Computed values

PBEsol run on W5Ta (Cmmm, #65), uniaxially strained by -3.6% along [001] finished: lowest q = 0 optical phonon frequency ν_opt (minus sign if imaginary) = 143.5 cm⁻¹
HSE06 run on L12-ordered CuAu3, under uniaxial strain of -4.5% in the [111] direction, other dimensions fixed finished: lowest q = 0 optical phonon frequency ν_opt (minus sign if imaginary) = 88.88 cm⁻¹
SevenNet-0 (machine-learned potential) run on BeGeN2 (I-42d, #122) finished: lowest q = 0 optical phonon frequency ν_opt (minus sign if imaginary) = 233.7 cm⁻¹
r2SCAN run on Al2AsSb (R3m, #160) finished: lowest q = 0 optical phonon frequency ν_opt (minus sign if imaginary) = 47.49 cm⁻¹, average κL at 300 K = 36.59 W/(m·K), lattice thermal conductivity perpendicular to the c axis at 300 K = 41.83 W/(m·K), average κL at 300 K (isotopically pure) = 37.21 W/(m·K)
r2SCAN run on L21 TiCo2Mn, fixed MnCo2Sn cell (remark: doubtful) finished: lowest q = 0 optical phonon frequency ν_opt (minus sign if imaginary) = 209.6 cm⁻¹
HSE06 run on TaZrScO6 (P42nm, #102), biaxial ε∥ = +2.4%, (001) plane finished: lowest q = 0 optical phonon frequency ν_opt (minus sign if imaginary) = 54.72 cm⁻¹
vdW-DF2 run on AcSBr (P4/nmm, #129) finished: lowest q = 0 optical phonon frequency ν_opt (minus sign if imaginary) = 54.86 cm⁻¹
optB88-vdW run on BiLuO2I2 (P4mm, #99) finished: lowest q = 0 optical phonon frequency ν_opt (minus sign if imaginary) = 44.93 cm⁻¹
r2SCAN run on chalcopyrite lithium indium telluride, biaxial ε∥ = +2.4%, (110) plane finished: lowest q = 0 optical phonon frequency ν_opt (minus sign if imaginary) = 46.57 cm⁻¹, average high-frequency dielectric constant = 6.385, mean long-wavelength refractive index = 2.527
r2SCAN+D3(BJ) run on ZrWS4 (P-6m2) finished: lowest q = 0 optical phonon frequency ν_opt (minus sign if imaginary) = 28.40 cm⁻¹
PBEsol run on Sc2Sr2O5 (C2/m, #12) finished: lowest q = 0 optical phonon frequency ν_opt (minus sign if imaginary) = 100.7 cm⁻¹, average high-frequency dielectric constant = 4.075, mean long-wavelength refractive index = 2.019
PET-MAD-S 1.6 (machine-learned potential) run on SnZnCu2Se3S (Cm, #8) finished: lowest q = 0 optical phonon frequency ν_opt (minus sign if imaginary) = 63.34 cm⁻¹
BEEF-vdW run on TeAsBr (P3m1) finished: lowest q = 0 optical phonon frequency ν_opt (minus sign if imaginary) = 64.94 cm⁻¹
MACE-MPA-0 (machine-learned potential) run on MgHg4STe4 (I-4m2), +1.5% biaxial strain in the (001) plane finished: lowest q = 0 optical phonon frequency ν_opt (minus sign if imaginary) = 21.14 cm⁻¹
HSE06 run on ZnAu2Sr (R-3m, #166) finished: lowest q = 0 optical phonon frequency ν_opt (minus sign if imaginary) = 69.73 cm⁻¹
PBEsol run on MoWSiGe3 (Amm2, #38) finished: lowest q = 0 optical phonon frequency ν_opt (minus sign if imaginary) = 137.1 cm⁻¹, electron-phonon mass enhancement parameter λ = 0.104, electron mean free path λ (300 K) = 22.14 nm
MACE-MPA-0 (machine-learned potential) run on YLaIrZn (F-43m) finished: lowest q = 0 optical phonon frequency ν_opt (minus sign if imaginary) = 37.01 cm⁻¹
HSE06 run on trinickel boride (R-3c, #167) finished: lowest q = 0 optical phonon frequency ν_opt (minus sign if imaginary) = 106.7 cm⁻¹
r2SCAN run on B8 aluminum phosphide, pressurized to 2 GPa finished: lowest q = 0 optical phonon frequency ν_opt (minus sign if imaginary) = 191.8 cm⁻¹
PET-OMAD-S (machine-learned potential) run on Ag2MgSiS4 (P-42m, #111) finished: lowest q = 0 optical phonon frequency ν_opt (minus sign if imaginary) = 42.10 cm⁻¹, average κL at 300 K = 1.506 W/(m·K), lattice thermal conductivity perpendicular to the c axis at 300 K = 1.644 W/(m·K), lattice thermal conductivity κL along c at 300 K = 1.231 W/(m·K), average κL at 300 K (isotopically pure) = 1.514 W/(m·K)
PBEsol run on SnGe2Te3 (Cm) finished: lowest q = 0 optical phonon frequency ν_opt (minus sign if imaginary) = 44.04 cm⁻¹
HSE06 run on Hg2Zr3Hf (P4mm, #99) finished: lowest q = 0 optical phonon frequency ν_opt (minus sign if imaginary) = 63.76 cm⁻¹
r2SCAN run on InGaRbCsO4 (P2/m, #10) finished: lowest q = 0 optical phonon frequency ν_opt (minus sign if imaginary) = 11.22 cm⁻¹, average high-frequency dielectric constant = 4.003, mean long-wavelength refractive index = 2.001
PBEsol run on gamma-tellurium dioxide, uniaxially strained by -1.2% along [100] finished: lowest q = 0 optical phonon frequency ν_opt (minus sign if imaginary) = 57.76 cm⁻¹, average high-frequency dielectric constant = 5.522, mean long-wavelength refractive index = 2.350; vs expt.: unstrained TeO2 (P41212): refractive index 2.27 (at 633 nm); unstrained TeO2 (alpha, tetragonal paratellurite, P41212): electronic permittivity 5.38 (single crystal, along c, 300 K, FT-IR reflectance)
r2SCAN run on Ga2Se2Te (I41md, #109), uniaxially strained by +0.5% along [001] finished: lowest q = 0 optical phonon frequency ν_opt (minus sign if imaginary) = 44.81 cm⁻¹, average high-frequency dielectric constant = 6.226, mean long-wavelength refractive index = 2.495, birefringence Δn (ne − no) = -0.092
HSE06 run on La2PdCu (P4/mmm) finished: lowest q = 0 optical phonon frequency ν_opt (minus sign if imaginary) = 47.31 cm⁻¹
r2SCAN+D3(BJ) run on rocksalt calcium oxide, uniaxially strained by +1.6% along [110] finished: lowest q = 0 optical phonon frequency ν_opt (minus sign if imaginary) = 277.4 cm⁻¹, average high-frequency dielectric constant = 3.526, mean long-wavelength refractive index = 1.878; vs expt.: unstrained CaO (Fm-3m): electronic permittivity 3.28 (square of refractive index), refractive index 1.837 (at 600 nm)
PBEsol run on La6AsP3Se2 (C2, #5), ε_biax = +2.4% in the (100) plane, all other strains zero finished: lowest q = 0 optical phonon frequency ν_opt (minus sign if imaginary) = 88.01 cm⁻¹
PBEsol run on Al2Pt2Ir (P-3m1, #164), pressurized to 20 GPa finished: lowest q = 0 optical phonon frequency ν_opt (minus sign if imaginary) = 143.8 cm⁻¹
r2SCAN run on AlAgCo2 (P3m1, #156), under uniaxial strain of +2% in the [1-100] direction, other dimensions fixed finished: lowest q = 0 optical phonon frequency ν_opt (minus sign if imaginary) = 65.58 cm⁻¹
HSE06 run on W6GeSi (Pm-3) finished: lowest q = 0 optical phonon frequency ν_opt (minus sign if imaginary) = 107.8 cm⁻¹
r2SCAN+D3(BJ) run on vanadium disulfide (R3m, #160), uniaxially strained by -1.2% along [1-100] finished: lowest q = 0 optical phonon frequency ν_opt (minus sign if imaginary) = 217.9 cm⁻¹